{"formula": "Na2CoSi4O10", "sg": "P-1, no. 2", "xc": "r2SCAN+U", "V/N [Å³/atom]": 12.8}
{"formula": "Sr3GaSb3", "sg": "C2/m, no. 12", "xc": "r²SCAN", "crystal density [g cm⁻³]": 4.83, "formation energy ΔEcp relative to the most competing phases [meV per atom]": 38, "E_coh [eV/atom]": 3.30, "experiment": "Sr3GaSb3 (P21/c): density 4.92 g/cm³ (theoretical density from unit cell)"}
{"formula": "Pb3ZrTi2O9", "sg": "Cmm2, no. 35", "xc": "HSEsol", "computed Eg [eV]": 3.48}
{"formula": "LuCo5Pt4", "sg": "I4/mmm, no. 139", "xc": "r²SCAN", "remark": "the magnetic order is undecided", "energy of the lowest non-ferromagnetic order relative to the ferromagnetic state [meV per magnetic atom]": 1}
{"formula": "Al2Ir", "sg": "P4/mmm, no. 123", "xc": "PET-OMAD-S (machine-learned potential)", "V/N [Å³/atom]": 16.9}
{"formula": "Cs2Zr3O7", "sg": "P-421m", "xc": "r2SCAN+rVV10", "crystal density [g cm⁻³]": 4.02, "formation energy ΔEcp relative to the most competing phases [meV per atom]": 239, "E_coh [eV/atom]": 6.31}
{"formula": "TbOs2Si2", "sg": "I4/mmm", "case": "(001) surface", "xc": "r²SCAN", "surface energy [J m⁻²]": 1.70}
{"formula": "Li4Sr3Si2N6", "sg": "C2/m, no. 12", "xc": "r²SCAN", "magnetization M [μB/atom]": 0.00}
{"formula": "Mg2FeMoO6", "sg": "R3, no. 146", "xc": "r2SCAN+U", "crystal density [g cm⁻³]": 4.62, "formation energy ΔEcp relative to the most competing phases [meV per atom]": 88}
{"formula": "Al2PAs", "sg": "P3m1, no. 156", "case": "(11-20) plane strained biaxially by -2.4%", "xc": "r²SCAN", "harmonic mean of the directional hole effective masses [m₀]": 0.378, "energy difference ΔE with respect to the unstrained lattice [meV per atom]": 13.41, "mean biaxial stress (tension positive) [GPa]": -4.116}
{"formula": "MnFeSi", "sg": "Pnma", "case": "no spin", "xc": "r²SCAN", "V/N [Å³/atom]": 10.9}
{"formula": "rutile GeO2", "sg": "P42/mnm", "case": "-1.2% biaxial strain in the (001) plane", "xc": "GGA-PBEsol", "stiffness matrix element C33 [GPa]": 529.3, "stiffness matrix element C44 [GPa]": 149.2, "energy difference ΔE with respect to the unstrained lattice [meV per atom]": 3.268, "mean biaxial stress (tension positive) [GPa]": -4.601, "Hill-averaged Poisson ratio": 0.273, "vL (polycrystal) [km/s]": 8.333, "experiment": "unstrained GeO2 (P42/mnm): C33 599.4 GPa (single crystal, ultrasonics), C44 161.5 GPa (single crystal, ultrasonics); unstrained GeO2 (rutile, P42/mnm): longitudinal speed of sound 8.56 km/s (298 K); unstrained GeO2 (tetragonal, P42/mnm): Poisson's ratio 0.26 (isotropic average)"}
{"formula": "K3SbS3", "sg": "R3c", "xc": "r²SCAN", "crystal density [g cm⁻³]": 2.63, "formation energy ΔEcp relative to the most competing phases [meV per atom]": 21, "E_coh [eV/atom]": 3.14}
{"formula": "L12 Pt3Sn", "case": "pressurized to 2 GPa", "xc": "GGA-PBEsol", "electron-phonon interaction constant lambda": 0.237, "conduction-electron mean free path at 300 K [nm]": 6.794}
{"formula": "BiTaO4", "sg": "C2/c, no. 15", "xc": "an optimally tuned hybrid (PBE-based)", "SR exact-exchange weight from optimal tuning [%]": 21.6, "Wannier spread Ω of the orbital used for tuning [Å²]": 1.06}
{"formula": "Rb2CdSnIBr5", "sg": "Pmmm, no. 47", "xc": "GGA-PBE", "remark": "doubtful: it includes the strain energy of another functional's geometry", "formation energy from the elements [eV/atom]": -1.22}